Calculated properties

Q: What does r2SCAN+U give for VMnMg14O16 in P4/mmm?
A: The vibrational entropy at 50 K is 6 J/(mol K), the vibrational entropy at 100 K is 51 J/(mol K), the vibrational entropy at 200 K is 246 J/(mol K), the vibrational entropy at 298 K is 458 J/(mol K), the vibrational entropy at 600 K is 931 J/(mol K) and the vibrational entropy at 1000 K is 1322 J/(mol K).

Experiment gives SrO (Fm-3m) a linear thermal expansion coefficient of 13.7 10⁻⁶/K (295 K, compiled room-temperature measurements), a linear thermal expansion coefficient of 13.1 10⁻⁶/K and a heat capacity of 45 J/(mol K) (298 K). Experiment gives SrO (cubic, Fm-3m) a linear thermal expansion coefficient of 13.5 10⁻⁶/K (293 to 923 K). Experiment gives SrO (rock salt, Fm-3m) a Grüneisen parameter of 1.733 (296 K, thermodynamic, from expansion, bulk modulus and heat capacity).
Task: estimate the PBEsol result for SrO (strontia) in P63/mmc (started as wurtzite).
Answer: softest optical mode frequency at q = 0 (negative if unstable) 124.8 cm-1, directionally averaged linear coefficient of thermal expansion (CTE) at 300 K 10.05 ppm/K, CTE perpendicular to c at 300 K 8.147 ppm/K, linear expansion coefficient α_∥c at 300 K 13.86 ppm/K, Grüneisen γ(300 K) 1.229 and constant-pressure heat capacity (Cp) at 300 K 44.86 J/(mol K)

Task: estimate the r2SCAN+rVV10 result for Ti2Te3 in P-1.
Answer: energy above the convex hull 4 meV per atom, cohesion energy 4.33 eV/atom, DOS at E_F 0.35 per eV per atom, bare Sommerfeld coefficient 4.15 mJ/(mol K²), calculated density 6.24 g/cm³ and energy of formation including the spin-orbit interaction -0.859 eV/atom

Experiment gives CrN (Fm-3m) a heat capacity of 52.7 J/(mol K) (298 K).
Task: estimate the r²SCAN result for CrN (chromium mononitride) in P63/mmc.
Answer: heat capacity at 50 K and constant volume 1.4 J/(mol K), heat capacity at 100 K and constant volume 9.0 J/(mol K), heat capacity at 200 K and constant volume 25.4 J/(mol K), heat capacity at 298 K and constant volume 35.2 J/(mol K), heat capacity at 600 K and constant volume 45.4 J/(mol K) and heat capacity at 1000 K and constant volume 48.2 J/(mol K)

Q: What does PBEsol+DMFT give for Co2IrLu3 in P-3m1 (on the lattice of Sc3IrCo2)?
A: The electronic specific heat coefficient is 9.618 mJ/(mol K²).

Task: estimate the r2SCAN+rVV10 result for CsMgBr3 in P63/mmc.
Answer: heat capacity at 50 K and constant volume 66.0 J/(mol K), heat capacity at 100 K and constant volume 97.5 J/(mol K), heat capacity at 200 K and constant volume 116.0 J/(mol K), heat capacity at 298 K and constant volume 120.5 J/(mol K), heat capacity at 600 K and constant volume 123.5 J/(mol K) and heat capacity at 1000 K and constant volume 124.5 J/(mol K)

Q: What does r²SCAN give for Ba5Al in C2/m?
A: The energy above the convex hull is 32 meV per atom, the cohesion energy is 2.35 eV/atom, the DOS at E_F is 0.85 per eV per atom, the bare Sommerfeld coefficient is 12.00 mJ/(mol K²) and the calculated density is 3.53 g/cm³.

Task: estimate the PBEsol+DMFT result for NbCo2Si2 in I4/mmm.
Answer: electronic specific heat coefficient 6.615 mJ/(mol K²)

Q: What does r²SCAN give for Y2Zr2O7 in Fd-3m?
A: The vibrational entropy at 50 K is 19 J/(mol K), the vibrational entropy at 100 K is 66 J/(mol K), the vibrational entropy at 200 K is 162 J/(mol K), the vibrational entropy at 298 K is 241 J/(mol K), the vibrational entropy at 600 K is 409 J/(mol K) and the vibrational entropy at 1000 K is 543 J/(mol K).

Task: estimate the PBEsol+DMFT result for Co2NiCu in P21/m.
Answer: electronic specific heat coefficient 74.96 mJ/(mol K²)

Q: What does r²SCAN give for Mn11HfB in P1?
A: The energy above the convex hull is 162 meV per atom, the cohesion energy is 3.68 eV/atom, the DOS at E_F is 0.64 per eV per atom, the bare Sommerfeld coefficient is 19.6 mJ/(mol K²), the calculated density is 7.61 g/cm³ and the energy of formation including the spin-orbit interaction is 0.016 eV/atom.

Q: What does PBEsol+DMFT give for TaNi2 in I4/mmm?
A: The electronic specific heat coefficient is 3.375 mJ/(mol K²).

Q: What does a learned potential, harmonic, on a structure that the potential relaxed and DFT didn't give for Hf3Al8N12 in P31m?
A: The upper-to-lower edge frequency ratio of the lowest phonon band gap (machine-learning potential, 1 if no gap) is 1, the zero-point energy from a machine-learned potential is 87.4 meV per atom and the MLIP vibrational entropy S_vib at 298 K is 313 J/(mol K).

Q: What does PBEsol+DMFT give for Ni2PtCo7 in P3m1?
A: The electronic specific heat coefficient is 188.3 mJ/(mol K²).

Q: What does r2SCAN+rVV10 give for Gd2Cl3 (gadolinium sesquichloride) in C2/m?
A: The heat capacity at 50 K and constant volume is 42.5 J/(mol K), the heat capacity at 100 K and constant volume is 85.0 J/(mol K), the heat capacity at 200 K and constant volume is 112.0 J/(mol K), the heat capacity at 298 K and constant volume is 118.5 J/(mol K), the heat capacity at 600 K and constant volume is 123.0 J/(mol K) and the heat capacity at 1000 K and constant volume is 124.0 J/(mol K).

Q: What does r²SCAN give for Sc4Au2O in I4/mmm?
A: The energy above the convex hull is 90 meV per atom, the cohesion energy is 5.12 eV/atom, the DOS at E_F is 0.98 per eV per atom, the bare Sommerfeld coefficient is 16.10 mJ/(mol K²), the calculated density is 7.56 g/cm³ and the energy of formation including the spin-orbit interaction is -1.471 eV/atom.

Q: What does r²SCAN give for NiBa2Po3O12 in R-3m?
A: The energy above the convex hull is 163 meV per atom, the cohesion energy is 4.03 eV/atom, the DOS at E_F is 0.10 per eV per atom, the bare Sommerfeld coefficient is 4.5 mJ/(mol K²), the calculated density is 6.63 g/cm³ and the energy of formation including the spin-orbit interaction is -1.173 eV/atom.

Task: estimate the PET-OMat, harmonic, on a structure that the potential relaxed and DFT didn't result for CuAuO4Se in P-1.
Answer: upper-to-lower edge frequency ratio of the lowest phonon band gap (machine-learning potential, 1 if no gap) 1.05, zero-point energy from a machine-learned potential 56.5 meV per atom and MLIP vibrational entropy S_vib at 298 K 180.6 J/(mol K)

Q: What does r2SCAN+rVV10 give for BiZnSrSb in I4/mmm?
A: The energy above the convex hull is 4 meV per atom, the cohesion energy is 2.88 eV/atom, the DOS at E_F is 0.13 per eV per atom, the bare Sommerfeld coefficient is 1.24 mJ/(mol K²), the calculated density is 7.06 g/cm³ and the energy of formation including the spin-orbit interaction is -0.642 eV/atom.

Task: estimate the r²SCAN result for Al4Fe2HfSc in Pm.
Answer: energy above the convex hull 101 meV per atom, cohesion energy 4.59 eV/atom, DOS at E_F 0.51 per eV per atom, bare Sommerfeld coefficient 9.60 mJ/(mol K²), calculated density 5.71 g/cm³ and energy of formation including the spin-orbit interaction -0.328 eV/atom

Task: estimate the r²SCAN result for Al3TiSc2 in Imma.
Answer: energy above the convex hull 69 meV per atom, cohesion energy 4.32 eV/atom, DOS at E_F 0.49 per eV per atom, bare Sommerfeld coefficient 6.90 mJ/(mol K²) and calculated density 3.33 g/cm³

Q: What does r²SCAN give for Pt2NiFe5 in Pbam?
A: The energy above the convex hull is 25 meV per atom, the cohesion energy is 5.12 eV/atom, the DOS at E_F is 0.76 per eV per atom, the bare Sommerfeld coefficient is 14.24 mJ/(mol K²), the calculated density is 11.75 g/cm³ and the energy of formation including the spin-orbit interaction is -0.198 eV/atom.

Q: What does PBEsol+DMFT give for MgLaNi2P2 in P-3m1 (-0.5% biaxial strain in the (11-20) plane)?
A: The electronic specific heat coefficient is 8.124 mJ/(mol K²).

Q: What does r2SCAN+U give for Sr4MoO6 in C2/c?
A: The vibrational entropy at 50 K is 20 J/(mol K), the vibrational entropy at 100 K is 75 J/(mol K), the vibrational entropy at 200 K is 185 J/(mol K), the vibrational entropy at 298 K is 272 J/(mol K), the vibrational entropy at 600 K is 447 J/(mol K) and the vibrational entropy at 1000 K is 583 J/(mol K).

Task: estimate the r²SCAN result for Al4La10Ge11 in C2/m.
Answer: energy above the convex hull 72 meV per atom, cohesion energy 4.64 eV/atom, DOS at E_F 0.43 per eV per atom, bare Sommerfeld coefficient 25.2 mJ/(mol K²) and calculated density 6.16 g/cm³

Q: What does r²SCAN give for RuZn15 in P-6m2?
A: The energy above the convex hull is 38 meV per atom, the cohesion energy is 1.82 eV/atom, the DOS at E_F is 0.28 per eV per atom, the bare Sommerfeld coefficient is 10.7 mJ/(mol K²) and the calculated density is 8.08 g/cm³.

Q: What does r2SCAN+rVV10 give for Te2SO7 in Pmn21?
A: The heat capacity at 50 K and constant volume is 38 J/(mol K), the heat capacity at 100 K and constant volume is 83 J/(mol K), the heat capacity at 200 K and constant volume is 139 J/(mol K), the heat capacity at 298 K and constant volume is 174 J/(mol K), the heat capacity at 600 K and constant volume is 221 J/(mol K) and the heat capacity at 1000 K and constant volume is 238 J/(mol K).

Task: estimate the PBEsol+DMFT result for Cr11Si5 in Pm-3m.
Answer: electronic specific heat coefficient 94.03 mJ/(mol K²)

Q: What does r²SCAN give for Zn2Cr in C2/m?
A: The energy above the convex hull is 101 meV per atom, the cohesion energy is 2.16 eV/atom, the DOS at E_F is 0.29 per eV per atom, the bare Sommerfeld coefficient is 2.04 mJ/(mol K²) and the calculated density is 7.11 g/cm³.

Task: estimate the PBEsol+DMFT result for Al5Cu3Ru in I-4m2 (+1.2% uniaxial strain along [100]).
Answer: electronic specific heat coefficient 12.411 mJ/(mol K²)

Q: What does r²SCAN give for Al5NiZr2 in Pbam?
A: The energy above the convex hull is 75 meV per atom, the cohesion energy is 4.81 eV/atom, the DOS at E_F is 0.33 per eV per atom, the bare Sommerfeld coefficient is 6.16 mJ/(mol K²) and the calculated density is 4.78 g/cm³.

Q: What does r²SCAN give for Ta5AuS in F-43m?
A: The heat capacity at 50 K and constant volume is 59.5 J/(mol K), the heat capacity at 100 K and constant volume is 118.3 J/(mol K), the heat capacity at 200 K and constant volume is 155.4 J/(mol K), the heat capacity at 298 K and constant volume is 165.2 J/(mol K), the heat capacity at 600 K and constant volume is 172.2 J/(mol K) and the heat capacity at 1000 K and constant volume is 173.6 J/(mol K).